Calculated properties

2H-AlCuO$_{2}$, at 4 GPa by TASK => theoretical bandgap energy 2.78 eV
CSi$_{6}$Sn in P$\bar{4}$2m, -1.2% biaxial strain in the (001) plane by GFN1-xTB (tight binding) => theoretical bandgap energy 0.00 eV
Ge$_{2}$Li$_{4}$N$_{6}$Sr$_{3}$ in C2/m by HSE06 => theoretical bandgap energy 3.33 eV
SrCuIn$_{3}$ intermetallic in I4mm, on the lattice of LaCuIn3 by HSE06 => theoretical bandgap energy 0.00 eV
Ag$_{2}$GeSTe$_{2}$ in Cmc2$_{1}$, +1.6% uniaxial strain along [100], other dimensions held by PBEsol => theoretical bandgap energy 0.00 eV
BaAg2O2 in I41/amd by DD-RSH-CAM => theoretical bandgap energy 3.74 eV
cadmium tin bromide CdSn$_{2}$Br$_{6}$ in R$\bar{3}$m by HSE06 => theoretical bandgap energy 2.78 eV
titanium tungsten oxide Ti$_{4}$W$_{6}$O$_{25}$ in I$\bar{4}$ by r2SCAN+U => theoretical bandgap energy 0.00 eV
rhombohedral S$_{2}$W by DD-PBE0 => theoretical bandgap energy 1.43 eV [experiment: optical gap = 2.07 eV (3R)]
2H-S$_{2}$Sn, +2.25% shear strain between [0001] and [11-20] by r2SCAN => theoretical bandgap energy 1.90 eV [experiment: unstrained S2Sn (P-3m1): band gap = 2.28 eV (single crystal, XPS and inverse photoemission)]
copper plutonium chloride CuPuCl$_{4}$ in C2/c by HSE06 => theoretical bandgap energy 3.01 eV
cadmium zirconium tungsten oxide CdZrWO$_{6}$ in P4$_{2}$nm by HSE06 => theoretical bandgap energy 3.76 eV
lanthanum titanium nitride La$_{3}$TiN$_{4}$ in Pmn2$_{1}$ by HSE06 => theoretical bandgap energy 0.00 eV
NaYb(CO3)2 in Pmc21 by r2SCAN => theoretical bandgap energy 0.43 eV
HfTeHI in R3m by GW (G0W0 from PBEsol) => theoretical bandgap energy 2.04 eV
C$_{4}$H$_{4}$I$_{2}$ in P$\bar{1}$ by HSE06 => theoretical bandgap energy 3.47 eV
Ag$_{2}$GeIn$_{2}$Se$_{6}$ in Cc, on the r2SCAN+rVV10 structure by CAM-B3LYP => theoretical bandgap energy 3.88 eV [experiment: band gap = 1.62 eV (100 K, optical absorption edge)]
Br$_{3}$ClCs$_{6}$F$_{2}$ in C2/m by r2SCAN+rVV10 => theoretical bandgap energy 4.90 eV
CaFe2O4-type BaGd$_{2}$O$_{4}$ by HSE06 => theoretical bandgap energy 4.70 eV
S$_{4}$Sb$_{4}$Si$_{3}$Sn in P1, on the lattice of SnSi3As4S4 by M06-HF => theoretical bandgap energy 4.68 eV
tetragonal OSn by HSEsol (remark: doubtful: the result may owe much to the strain of another method's geometry) => theoretical bandgap energy 0.28 eV [experiment: band gap = 0.7 eV (indirect, optical absorption)]
LaTe2 in P21/c by r2SCANh => theoretical bandgap energy 0.29 eV
As$_{2}$Mo$_{6}$NdTe$_{6}$ in R$\bar{3}$ by r2SCAN (remark: 4f levels left out) => theoretical bandgap energy 0.00 eV
sodium silver fluoride NaAgF$_{5}$ in C2/c by r2SCAN => theoretical bandgap energy 0.00 eV
GaO$_{2}$PS$_{2}$ in P1 by DD-RSH-CAM => theoretical bandgap energy 5.54 eV
barium indium oxide Ba$_{2}$InO in Cmcm by HSE06 => theoretical bandgap energy 0.00 eV
CrIr$_{7}$ intermetallic in Fm$\bar{3}$m, +1.5% biaxial strain in the (111) plane by r2SCAN => theoretical bandgap energy 0.00 eV
scandium indium nitride Sc$_{4}$In$_{3}$N$_{7}$ in R3m, -1.5% uniaxial strain along [0001] by HSE06 => theoretical bandgap energy 1.93 eV
copper indium telluride Cu$_{3}$InTe$_{4}$ in P3m1 by HSE06 => theoretical bandgap energy 0.00 eV
barium calcium plutonium oxide BaCaPuO$_{6}$ in P$\bar{3}$1c by HSE06 => theoretical bandgap energy 2.47 eV
CGe in R$\bar{3}$m, -1.5% biaxial strain in the (0001) plane by mBJ => theoretical bandgap energy 0.91 eV
beryllium telluride BeTe in P4$_{2}$/mnm by SOGGA11-X => theoretical bandgap energy 4.30 eV [experiment: BeTe (F-43m): band gap = 2.8 eV (indirect)]